Calculated properties

GGA-PBE run on 2H-SiC (space group P63mc) finished: atomic volume = 10.5 Å³ per atom; vs measured: volume 10.34 Å³/atom (diffraction)
GGA-PBE run on Na₃AuP₂ (space group P-1, triclinic) finished: atomic volume = 25.8 Å³ per atom
r²SCAN run on HfTaN₃ (space group Pnma, orthorhombic) finished: atomic volume = 11.4 Å³ per atom
GGA-PBEsol run on rorisite (CaFCl) (space group P4/nmm, tetragonal), pressure: 2 GPa finished: atomic volume = 16.1 Å³ per atom; vs measured: CaFCl (P4/nmm) at ambient pressure: volume 17.23 Å³/atom (diffraction)
r²SCAN run on CeMg₈Ni (space group P4/m, tetragonal) finished: atomic volume = 21.9 Å³ per atom
GGA-PBEsol run on CuWAl₆ (space group P4/mmm, tetragonal) finished: atomic volume = 14.9 Å³ per atom
r²SCAN run on Ta₃Sn (space group Pm-3n, cubic) finished: atomic volume = 18.6 Å³ per atom; vs measured: volume 18.36 Å³/atom (diffraction)
r²SCAN+rVV10 run on CuTe2 (space group C2/m) finished: atomic volume = 23.9 Å³ per atom